Mg$_{3}$Ca$_{2}$Li [P6$_{3}$/mmc]
functional: DFT-r2SCAN
volume: 28.1 Å^3/atom

Rh$_{6}$ThSbAs$_{3}$ [P$\bar{6}$m2]
functional: DFT-r2SCAN
crystal density: 10.88 g/cm^3
ΔE vs. competing phases: 43 meV/atom
crystal binding energy relative to isolated atoms: 5.22 eV/atom
electronic DOS g(E$_{F}$): 0.51 per eV per atom

aluminum (Al), +1.6% biaxial strain in the (111) plane, other dimensions held
functional: DFT-r2SCAN
theoretical bandgap energy: 0.00 eV
observed: unstrained Al (Fm-3m): band gap = 0 eV (a metal, no gap)

PdSrSi$_{3}$ [I4mm]
functional: DFT-r2SCAN
formation energy: -0.53 eV/atom

Heusler SnNi$_{2}$Sc [Fm$\bar{3}$m]
functional: DFT-r2SCAN
r2SCAN square-wire resistivity ρ (w = 8 nm, T = 300 K): 54.4 μΩ·cm

Nb$_{3}$SeI$_{7}$ [P3m1]
functional: r2SCAN+rVV10
volume: 31.2 Å^3/atom

zinc-doped GaP with a dopant concentration of 10^17.6 cm⁻³, annealed at 500 °C after growth at 1000 °C, an anion share of 0.3 and a hydrogen partial pressure of 10^−2 bar
functional: r2SCAN
remark: an upper limit
log10 of the compensating charge density in cm⁻³: 12

NH$_{4}$P [P2$_{1}$/c]
functional: r2SCAN+D4
volume: 11.0 Å^3/atom

In$_{3}$RbS$_{4}$ [I422]
functional: DFT-HSE06
theoretical bandgap energy: 2.64 eV

rutile GeO2 [P42/mnm], at 6 GPa
functional: DFT-PBEsol
volume: 9.2 Å^3/atom
observed: GeO2 (P42/mnm) at ambient pressure: volume = 9.26 Å³/atom (diffraction)

rock salt cadmium oxide, +1.5% biaxial strain in the (111) plane, other dimensions held
functional: SevenNet-0 (machine-learned potential)
lowest ω$_{opt}$(Γ) (< 0 if imaginary): 210.5 cm-1

BaSrHg4 [P6/mmm]
functional: DFT-r2SCAN
theoretical bandgap energy: 0.00 eV

GaB3As4 [P-43m]
functional: DFT-PBEsol
crystal density: 5.279 g/cm^3
average nearest-neighbor distance ⟨d$_{NN}$⟩: 2.152 Å
length of lattice vector a: 5.019 Å
mean Ga–neighbor distance (4 nearest neighbors): 2.323 Å
mean B–neighbor distance (4 nearest neighbors): 2.128 Å

InHg$_{3}$Se$_{4}$Br [P1]
functional: r2SCAN+rVV10
highest hole effective mass in any crystal direction: 1.44 m_0
splitting between the top two valence bands at the VBM: 0.57 eV
smallest splitting between the lowest and next conduction bands near the conduction band minimum: 2.13 eV
minimum splitting between the top two valence bands near the VBM: 0.49 eV
energy of the lowest opposite-spin conduction state above the conduction band minimum: 0.00 eV
depth of the highest opposite-spin valence state below the valence band maximum: 0.00 eV

SnCuAg$_{2}$ [Pmn2$_{1}$], -1.2% biaxial strain in the (001) plane
functional: DFT-PBE
DOS near E$_{F}$ (about ±0.2 eV): 0.269 states/eV per atom
strain energy: 1.783 meV/atom
mean biaxial stress (tension positive): -1.147 GPa

ordered GaSe$_{0.5}$S$_{0.5}$ [P$\bar{3}$m1], two-dimensional structure, 2 layers
functional: MACE-MPA-0+D3(BJ) (machine-learned potential)
cleavage energy: 0.37 J m⁻²

FeNi, film, in (101) orientation,, about 10 Å thick ({111} on the underlying cubic axes), with Mn for the outermost Fe
functional: DFT-PBEsol
magnetic moment: 1.75 μ_B/atom

FeMnTl3Se4 [P1, #1]
functional: DFT-r2SCAN
maximum local magnetic moment: 3.90 Bohr magnetons
saturation magnetisation μ_0M_s: 0.00 T
energy change from FM to the most stable non-FM ordering: -339 meV per magnetic atom

cesium tantalate (CsTaO$_{3}$) [Fd$\bar{3}$m]
functional: DFT-r2SCAN
volume: 16.0 Å^3/atom

potassium tricyanomethanide (KC$_{4}$N$_{3}$) [P$\bar{6}$m2]
functional: DFT-r2SCAN
theoretical bandgap energy: 1.72 eV

Ba$_{2}$B$_{3}$S$_{6}$Br [P$\bar{1}$]
functional: DFT-HSE06
static dielectric constant: 8.1

cubic cadmium selenide [F$\bar{4}$3m]
functional: DFT (LDA)
volume: 27.5 Å^3/atom
observed: CdSe (P63mc): volume = 28.05 Å³/atom (diffraction)

Ir$_{3}$Ge$_{7}$ [Im$\bar{3}$m], (211) face
functional: DFT-r2SCAN
surface energy per unit area: 0.94 J m⁻²

NiS [P63/mmc], on the lattice of NiSe
functional: MACE-MPA-0 (machine-learned potential)
C$_{11}$: 24.92 GPa
C$_{12}$: 101.3 GPa
C$_{13}$: 38.19 GPa
C$_{33}$: 165.4 GPa
C$_{44}$: -2.90 GPa